r2SCAN+rVV10 predicts that La2AgSb (space group P4/mmm) has an average imaginary part of the interband relative permittivity (800–2500 nm) of 29.
r2SCAN predicts that TiRhPtSn (space group I-4m2) has a T_Curie of 116 K, a molecular-field ordering temperature of 128 K, a paramagnetic Curie–Weiss temperature of 96 K and a bandwidth of the spin-wave dispersion of 278 meV.
PBEsol gives a Mn_Mg center (14-fold site) in Mg4Sc5Al (space group P4/mmm, no. 123) (substitution level 1/16) a density of electronic states g(E) within roughly 0.4 eV on either side of the Fermi level of 0.927 states/eV per atom.
Experimentally, unstrained Ga2Se2Te (I41md) has a volume of 28.26 Å³/atom (diffraction). HSE06 predicts that Ga2Se2Te (space group I41md, no. 109) (-0.5% uniaxial deformation along [001]) has a mean atomic volume of 29.4 A^3/atom.
r2SCAN with HSE06 band edges predicts that C on O's site in Bi2O2(SeO4) (space group Ccce) (site 16i at 0.16 0.18 0.41, in equilibrium with the phases into which the crystal would decompose) (remark: further charges may be stable) has an E_form (E_F at midgap) of 6.84 eV.
r2SCAN predicts that Sc3Ir4Al8 (space group Fm-3m, no. 225) has a mean atomic volume of 15.7 A^3/atom.
HSE06 predicts that RbKAgP (space group Ama2) has a cell length a of 6.110 Å, a b-axis length of 7.840 Å, a cell length c of 10.15 Å, a calculated density of 3.600 g cm⁻³, an average nearest-neighbor distance of 2.944 Å and an average distance d_avg from Ag to the 2 nearest atoms of 2.451 Å.
r2SCAN+rVV10 predicts that CdIn2Br2Cl2 (space group C2/m) has a single-layer thickness (outermost atoms, center to center) of 4.07 Å, a center-to-center distance between adjacent layers in the bulk of 6.82 Å and a nearest atom-pair distance across the interlayer gap of 3.60 Å.
r2SCAN+rVV10 gives P-62m TaN(10-11) on Fm-3m HfO2(110) a minimum distance across the interface d_min of 1.89 Å and an interfacial dipole of 1.39 eV.
PBEsol+D3(BJ) gives GaAl2P2As (space group I-4m2, no. 119) a mean atomic volume of 20.8 A^3/atom.
r2SCAN predicts that BaAg5Al2 (space group Immm, no. 71) has a formation energy from the elements of -0.11 eV per atom.
PBEsol gives Sr2AuSb (space group Fm-3m, no. 225) a mean atomic volume of 29.3 A^3/atom.
r2SCAN gives NaCrNpO6 (space group C2/c, no. 15) a mean atomic volume of 13.3 A^3/atom.
r2SCAN+rVV10 with HSE06 band edges predicts that Ru(0001) on CaSnO3(001) (orthorhombic perovskite structure) has an n-SBH of 0.675 eV.
Experiment gives BeF2 (phase not stated) a cohesive energy of 5.13 eV per atom (heats of formation). diffusion Monte Carlo on cohesion (with LDA's fixed nodes) gives beryllium fluoride (BeF2) (space group I-42d, no. 122) a DMC cohesive energy of 5.27 eV per atom.
r2SCAN predicts that MnV2Se2S2 (space group C2/m, no. 12) (at 300 kelvin) has a 50% quantile of the κ_L-weighted phonon frequency distribution of 65 cm-1 and a 90% quantile of the κ_L-weighted phonon frequency distribution of 159 cm-1.
r2SCAN gives ordered Mn2In0.5Ga0.5C (space group P-6m2, no. 187) a 3d-projected local density of states at the Fermi level per eV per manganese atom of 0.62, a 5s-projected local density of states at the Fermi level per eV per indium atom of 0.006, a 5p-projected local density of states at the Fermi level per eV per indium atom of 0.086, a 4s-projected local density of states at the Fermi level per eV per gallium atom of 0.005, a 4p-projected local density of states at the Fermi level per eV per gallium atom of 0.11 and a 2p-projected local density of states at the Fermi level per eV per carbon atom of 0.023.
PBEsol gives LaTaFeSn2 (space group Cmme, no. 67) (periodic 1/1 multilayer) a formation energy from the elements of -0.16 eV per atom.
r2SCAN gives Ba4YIr3O12 (space group C2/m, no. 12) a formation energy from the elements of -2.24 eV per atom.
r2SCAN with HSE06 band edges predicts that a V_O center in Li4UO5 (space group I4/m, no. 87) (site multiplicity 8, Wyckoff letter h, frac. coords 0.09 0.71 0) has an unpaired-electron count n_unp at a net charge of +2 of 0.00 and an unpaired-electron count n_unp at a net charge of +1 of 1.
r2SCAN predicts that BaGaSbO5 (space group C2/c, no. 15) has a static dielectric constant of 11.3.
r2SCAN predicts that ScZn3P3 (space group P63/mmc, no. 194) has a formation energy from the elements of -0.67 eV per atom.
r2SCAN predicts that AuIn8Sn2 (space group C2/m, no. 12) has a Sn 5s electron count per atom (filled states) of 1.5, a mean energy of the filled tin 5s states measured from the Fermi level of -6.77 eV, a Sn 5p electron count per atom (filled states) of 2.5 and a mean energy of the filled tin 5p states measured from the Fermi level of -3.01 eV.
r2SCAN gives the (110) surface of NdCu4Al8 (space group I4/mmm) (ending in half a plane of NdCu2 over 2 Al) a scalar surface stress ½ Tr f (positive if tensile) of 1.3 N/m.
r2SCAN gives Pu3HfO7 (space group Cmcm, no. 63) a formation energy from the elements of -3.61 eV per atom.
r2SCAN+rVV10 gives CePtBi (space group F-43m) (at 600 K) a 50% quantile of the κ_L-weighted phonon frequency distribution of 38 cm-1 and a 90% quantile of the κ_L-weighted phonon frequency distribution of 88 cm-1.
r2SCAN predicts that IrPtCuGa (space group F-43m) has a DOS(E_F) of 0.33 per eV per atom.
r2SCAN predicts that Co7NiSi16 (space group Fm-3m, no. 225) has a mean atomic volume of 12.5 A^3/atom.
r2SCAN gives KGaBr6 (space group P1) (on the lattice of RbGaBr6) (remark: doubtful) a hole effective mass m_h* harmonically averaged over directions of 3.408 mₑ.
r2SCAN predicts that the (210) surface of NbFeP (space group Pnma) (ending in P over Nb) has a surface energy per unit area of 2.38 J/m^2.
r2SCAN+rVV10 with HSE06 band edges predicts that GaS (0001)/SrZn2P2 (0001) has a barrier height for holes going from the film to the substrate of -1.45 eV and a barrier height for electrons going from the substrate to the film of -0.62 eV.
r2SCAN+rVV10 predicts that R-3m SmSI(0001) on Pnnm In4Te3(100) has an ideal work of separation of 0.254 J/m^2, a minimum distance across the interface d_min of 3.31 Å and an interfacial dipole of -0.307 eV.